| compound | space group | case | lab value | method | remark | result |
|---|---|---|---|---|---|---|
| K3Na2IrO6 | C2/m | - | - | HSE06 hybrid DFT | - | largest magnitude of the magnetisation integrated over one Ir-centred atomic sphere 0.81 μ_B; largest magnitude of the magnetisation integrated over one O-centred atomic sphere 0.27 μ_B |
| amorphous Si–C–H (41 at.% Si, 27 at.% C and 32 at.% H, density 2.045 g/cm³) | - | - | - | r²SCAN+rVV10 | a learned potential made the glass | E-modulus 100.172 GPa; average bond distance 1.967 Å; ΔE_form 0.081 eV atom⁻¹; p -1.843 GPa |
| La4RhCu3 | Pmm2, No. 25 | - | - | r2SCAN meta-GGA | - | elastic shear modulus 11.2 GPa; E-modulus 31.4 GPa; Poisson ratio 0.41; theoretical density 7.12 g/cm³; inverse volume compressibility 56.4 GPa; universal elastic anisotropy index 0.75 |
| elpasolite Cs2KCuF6 | - | - | - | r2SCAN meta-GGA | - | one-dimensional rms displacement of Cs atoms at 298 K 0.127 Å; one-dimensional rms displacement of K atoms at 298 K 0.110 Å; one-dimensional rms displacement of Cu atoms at 298 K 0.090 Å; one-dimensional rms displacement of F atoms at 298 K 0.136 Å |
| NbNiAs2 | Pnma, No. 62 | - | - | r2SCAN meta-GGA | - | K0 159 GPa |
| YInPo2 | R-3m, No. 166 | - | - | r²SCAN+rVV10 | - | absorption cross section per unit volume of a small sphere in water from 400 to 700 nm 5.3 μm²/μm³; absorption cross section per unit volume of a small sphere in water from 700 to 1350 nm 0.22 μm²/μm³ |
| Ti2AgAl3 | R-3m, No. 166 | - | - | DFT (PBEsol) | - | net magnetic moment μ 0.10 μ_B/atom |
| WTeO6 | R-3, No. 148 | - | - | r2SCAN meta-GGA | - | m*_DOS (electrons) 1.3 m_e; effective density of states at the conduction band edge at 300 K 3.8e+19 cm⁻³; energy distance from the lowest conduction band to the next 1.25 eV; effective mass of a hole (m*h) 3.3 m_e; DOS effective mass m*_DOS (holes) 7.6 m_e; effective density of states for holes at T = 300 K 5.2e+20 cm⁻³ |
| AlPoCl | Pnnm, No. 58 | - | - | r²SCAN+rVV10 | - | Al–Cl nearest-neighbor distance 2.14 Å; Al–Po nearest-neighbor distance 2.73 Å |
| TiGe2 | P6222 | - | TiGe2 (Fddd): volume = 15.97 Å³/atom (diffraction) | LAK | - | mean atomic volume 16.2 Å³ per atom |
| (010) C4H6Mn2O6 surface | P2_1/c, No. 14 | terminated by O (out of H2O) over 2 H (out of H2O), O, C, Mn, C, HO, HO, C, Mn, C, O, H2O, H2O and O | - | r²SCAN+U+rVV10 | - | surface energy γ 0.47 J/m^2 |
| Cd2Ga3CrO8 | R-3m | - | - | r²SCAN+U | - | ΔE_hull 0.0 meV per atom; theoretical density 6.37 g/cm³ |
| cubic HfN(100)/β-CdUO4(010) stack | - | - | - | r²SCAN+rVV10 | - | shortest interatomic distance across the interface 1.98 Å; dipole potential step across the interface -2.31 eV |
| cubic ZrMo2(110)/rutile-type IrO2(100) stack | - | - | - | r²SCAN+rVV10 | - | ideal work of separation (W_sep) 6.04 J/m^2; shortest interatomic distance across the interface 1.95 Å; contact potential -2.28 eV |
| Na3Ba2USe6 | C2/m, No. 12 | - | - | r²SCAN+rVV10 | - | electron effective mass m* 9.10 m_e |
| CrTaO4 | I4_1md, No. 109 | - | - | r²SCAN+U | - | ΔEf -2.88 eV atom⁻¹ |